Calculated properties

DFT-HSE06 predicts that Ge on C's site next to Sn on C's site in C (Fd-3m) (remark: Ge_C–Sn_C(0) may not be converged) has a binding energy E<sub>b</sub> for (Ge<sub>C</sub>-Sn<sub>C</sub>) (q = 0) formed from Ge<sub>C</sub> (q = 0) + Sn<sub>C</sub> (q = 0) (positive if bound) of -3.52 eV.

r²SCAN+rVV10 gives a random solid solution of Mg<sub>0.25</sub>Ge<sub>0.75</sub>Se (Immm, orthorhombic) (remark: The cell didn't keep the structure that is given, since the atoms of one kind of site moved 0.13 Å together, so its values are those of a distorted form; The semilocal gap was 0.16 eV narrower at other k-points than at the end members' valleys, so the gap is too wide by about that) an alloy formation energy relative to the end members of 50.3 meV/atom, a regular-solution coefficient of the mixing energy of 0.537 eV per shared site, a mass per unit volume of 5.22 g/cm3 and a deviation from Vegard's law, (V − V<sub>Vegard</sub>)/V<sub>Vegard</sub> of -2.7 %.

r²SCAN shifted to the HSE06 gap predicts that rhombohedral ScWN<sub>3</sub> (R3c, rhombohedral) has a real part of the refractive index at 589 nm with the electric field perpendicular to c of 3.89 and a n<sub>c</sub>(589 nm) of 3.23.

r²SCAN with HSE06 band edges gives C at the P position (CP) in tetragonal cadmium diphosphide (I4<sub>1</sub>22, tetragonal) (remark: further charges may be stable) a zero-phonon line energy E<sub>ZPL</sub> for capture of an electron by the defect with charge 0 of 0.96 eV, a reorganisation energy λ for electron capture by a centre of charge 0 of 0.89 eV, an average phonon energy ⟨ħω⟩ for electron trapping at a defect of charge 0 of 26 meV, a lower limit on the Huang–Rhys factor for electron capture by a center of charge 0 of 33.9 and a classical barrier height E<sub>b</sub> for radiationless electron capture at defect charge 0 of 0.00 eV.

r²SCAN+rVV10 shifted to the HSE06 gap gives triclinic C<sub>10</sub>H<sub>12</sub>Cl<sub>2</sub>CuN<sub>4</sub>O<sub>2</sub> (P-1, triclinic) a long-wavelength refractive index of 1.77, a clamped-ion dielectric permittivity ε(∞) of 3.13, an index of refraction at 589 nm of 1.81, an optical anisotropy Δn in the long-wavelength limit of 0.277, a birefringence at 589 nm of 0.299 and a ν<sub>d</sub> of 26.

DFT-HSE06 predicts that orthorhombic Na<sub>2</sub>HPO<sub>3</sub>·5H<sub>2</sub>O (Pmn2<sub>1</sub>, orthorhombic) has a clamped-ion dielectric permittivity ε(∞) of 2.09, a refraction index of 1.45, an optical anisotropy Δn of 0.018, a normal-incidence reflectivity from ε<sub>∞</sub> of 0.033 and an optical polarizability of 12.9 Å³ per formula unit. Measurements on Na2HPO3·5H2O (Pmn21) find a refractive index of 1.443 (at 589 nm, 298 K).

BEEF-vdW gives trigonal HfZr<sub>2</sub>S<sub>4</sub>Se<sub>2</sub> (P-3m1, trigonal) an average electron effective mass of 0.62 m0.

B3LYP gives rhombohedral ordered In<sub>0.4</sub>Al<sub>0.6</sub>P (R3m, rhombohedral) (biaxially strained by +2% in the (0001) plane) a calculated smallest direct gap of 2.708 eV.

r²SCAN+rVV10 gives monoclinic Ge<sub>2</sub>IrTe<sub>2</sub>Se<sub>2</sub> (C2/m, monoclinic) a Drude plasma frequency of 2.60 eV, a √⟨v_F²⟩ of 4.38 ×10⁵ m/s, a ρ<sub>0λ</sub> product of 32.8 ×10⁻¹⁶ Ω m², a smallest principal plasma frequency of 2.22 eV, a ħω_p (max) of 3.09 eV and a ρ<sub>0λ</sub> along the best axis of 22.9 ×10⁻¹⁶ Ω m².

PET-OMat-S (machine-learned potential) predicts that cubic YPt<sub>4</sub>Ag (F-43m, cubic) has a volume of 18.1 Å3/atom.

r²SCAN with spin–orbit coupling predicts that electrons in Hf3Pt4Bi2Sb2 (I-42m) (remark: The undoped crystal's own electrons and holes change the coefficient by 10 μV/K or more up to 10¹⁸ per cm³ at 600 K and up to 10¹⁹ at 900 K, and the second set's often at heavier doping and lower temperature too. Those values hang on the gap, and on giving electrons and holes the same relaxation time. HSE06 gives these bands a gap of 0.71 eV) has a thermoelectric power at 600 K and a carrier density of 1e+18 cm⁻³ of -422 uV/K, a thermoelectric power at 600 K and a carrier density of 1e+19 cm⁻³ of -268 uV/K, a thermoelectric power at 600 K and a carrier density of 1e+20 cm⁻³ of -109 uV/K and a thermoelectric power at 600 K and a carrier density of 1e+21 cm⁻³ of -69 uV/K.

r²SCAN+rVV10 predicts that orthorhombic K<sub>2</sub>NaInP<sub>2</sub> (Ibam, orthorhombic) has a mean K Bader volume of 23.7 Å3, a mean Na Bader volume of 9.7 Å3, a mean In Bader volume of 20.6 Å3 and a mean P Bader volume of 41.8 Å3.

DFT-r2SCAN gives monoclinic Y<sub>8</sub>In<sub>2</sub>Ga (C2/m, monoclinic) a Drude plasma frequency of 1.53 eV, a √⟨v_F²⟩ of 1.70 ×10⁵ m/s, a ρ<sub>0λ</sub> product of 40.2 ×10⁻¹⁶ Ω m², a smallest principal plasma frequency of 1.34 eV, a ħω_p (max) of 1.62 eV and a ρ<sub>0λ</sub> along the best axis of 35.5 ×10⁻¹⁶ Ω m².

linear response in r²SCAN predicts that Ba4As3 (I-43d) (spin-orbit: if heavy) (remark: relaxed again to a volume 9% larger than its try's) has a r2SCAN electron-phonon coupling constant λ including any spin-orbit correction of 0.47.

r²SCAN+rVV10 with HSE06 band edges predicts that interstitial Bi (Bi<sub>i</sub>) in orthorhombic Ba<sub>2</sub>MgBi<sub>2</sub> (Cmc2<sub>1</sub>, orthorhombic) (remark: further charges may be stable) has a zero-phonon energy for hole capture at a centre of charge -1 of 0.54 eV, a d<sub>FC</sub> (hole capture, initial charge state -1) of 0.29 eV, a mean energy of the phonons coupled to hole capture by a centre of charge -1 of 9 meV, a Huang–Rhys factor (lower bound) for hole capture in the -1 charge state of 30.7 and a classical barrier ΔE<sub>b</sub> for non-radiative hole capture in the -1 charge state of 0.05 eV.

RPA@r²SCAN predicts that rhombohedral NbMoS<sub>4</sub> (R-3m, rhombohedral) (SL with (m, n) = (1, 1)) has an E<sub>f</sub> of -0.95 eV/atom.

HSE06+D3 gives triclinic C<sub>6</sub>H<sub>4</sub>F<sub>8</sub>N<sub>2</sub>O<sub>6</sub> (P-1, triclinic) ([100] axis strained by -1.5%, remaining dimensions unchanged) an avg. NN distance r<sub>NN</sub> of 1.260 angstrom, a shortest O nearest-neighbour distance of 1.199 angstrom and a first-shell O bond distance (max.) of 1.424 angstrom.

r²SCAN with HSE06 band edges gives an In antisite on the Mo site (InMo) in monoclinic Bi<sub>3</sub>InMo<sub>2</sub>O<sub>12</sub> (C2/c, monoclinic) an unpaired electron number in the q = +2 state of 1, an unpaired electron number in the q = 0 state of 1, an unpaired electron number in the q = -1 state of 0.00, an unpaired electron number in the q = -2 state of 1 and an unpaired electron number in the q = -3 state of 0.00.

PET-OMat-S (machine-learned potential) predicts that tetragonal TiIrRuGe (I-4m2, tetragonal) (cell parameters taken from TiIrCoGe) has a lowest zone-center optical phonon frequency (negative if imaginary) of 103.5 1/cm.

r²SCAN+rVV10 shifted to the HSE06 gap predicts that monoclinic CsAlPo<sub>2</sub> (C2/c, monoclinic) has a long-wavelength refractive index of 2.47, a clamped-ion dielectric permittivity ε(∞) of 6.08, an index of refraction at 589 nm of 2.73, an optical anisotropy Δn in the long-wavelength limit of 0.154, a birefringence at 589 nm of 0.181 and a threshold energy for direct absorption of 1 per micrometer of 2.57 eV.

r²SCAN+rVV10 gives orthorhombic Rb<sub>3</sub>KGa<sub>4</sub>O<sub>8</sub> (P2<sub>1</sub>2<sub>1</sub>2<sub>1</sub>, orthorhombic) a mass per unit volume of 4.61 g/cm3, a decomposition energy ΔE<sub>d</sub> (compound minus competing phases) of 5 meV/atom and an E<sub>coh</sub> per atom of 4.43 eV/atom.

DFT-r2SCAN predicts that La3Rh2PdSn3 (P-62m) has a palladium 4d occupation number per atom of 9.2, a mean energy of the filled palladium 4d states measured from the Fermi level of -3.45 eV, a tin 5s occupation number per atom of 1.3, a mean energy of the filled tin 5s states measured from the Fermi level of -7.46 eV, a tin 5p occupation number per atom of 2.7 and a mean energy of the filled tin 5p states measured from the Fermi level of -2.53 eV.

DFT-HSE06 predicts that rhombohedral RaSrSTe (R3m, rhombohedral) has a mass per unit volume of 5.370 g/cm3, an avg. NN distance r<sub>NN</sub> of 3.231 angstrom, an a of 4.674 angstrom, a c lattice constant of 23.21 angstrom and a mean Ra-site bond distance (CN = 6) of 3.411 angstrom.

r²SCAN+rVV10 gives monoclinic AuSb<sub>2</sub>S<sub>2</sub> (P2<sub>1</sub>/m, monoclinic) a volume-normalised absorption cross-section of a small spherical particle in water over 400–700 nm of 9.8 μm²/μm³ and a volume-normalised absorption cross-section of a small spherical particle in water over 700–1350 nm of 2.9 μm²/μm³.

DFT-r2SCAN predicts that monoclinic Ag<sub>3</sub>ReBr<sub>2</sub>Cl<sub>6</sub> (C2/m, monoclinic) has an average on-site plus induced spin moment μ<sub>s</sub> per Re of 1.98 μ_B.

DFT-r2SCAN gives tetragonal strontium selenate (I4<sub>1</sub>/a, tetragonal) (biaxially strained by -2.25% in the (001) plane) a static dielectric constant of 9.3.

MS-B86bl gives fluorite-type PtSn<sub>2</sub> a volume of 22.5 Å3/atom. Experiment gives it a volume of 22.25 Å³/atom (diffraction).

DFT-PBEsol predicts that In2Si (I4/mcm) has a volume of 22.2 Å3/atom.

HSE06 with spin–orbit coupling predicts that p-type conduction in monoclinic PtGe<sub>2</sub>Te<sub>2</sub>Se<sub>2</sub> (C2/m, monoclinic) has a thermoelectric power at 900 K and a carrier density of 1e+18 cm⁻³ of -15 uV/K, a thermoelectric power at 900 K and a carrier density of 1e+19 cm⁻³ of 212 uV/K, a thermoelectric power at 900 K and a carrier density of 1e+20 cm⁻³ of 250 uV/K and a thermoelectric power at 900 K and a carrier density of 1e+21 cm⁻³ of 88 uV/K.

DFT-r2SCAN gives hexagonal ScMgAl (P6<sub>3</sub>/mmc, hexagonal) a ⟨ε<sub>2</sub>^inter⟩ (800–2500 nm) of 30.

DFT-r2SCAN gives a random solid solution of Ni<sub>3</sub>Si<sub>0.25</sub>Ge<sub>0.75</sub> (Pm-3m, cubic) an alloy formation energy relative to the end members of 1.6 meV/atom, a regular-solution coefficient of the mixing energy of 0.034 eV per shared site, a mass per unit volume of 9.08 g/cm3 and a deviation from Vegard's law, (V − V<sub>Vegard</sub>)/V<sub>Vegard</sub> of 0.0 %.

r²SCAN+rVV10 predicts that triclinic CH<sub>5</sub>PO<sub>3</sub>N<sub>2</sub> (P-1, triclinic) has an effective mass of holes at 12° to the a-axis of 1.4 m0, a valence-band hole effective mass at an angle of 11° to the reciprocal axis c* of 8.1 m0 and a hole mass 10° off the (010) normal of 25 m0.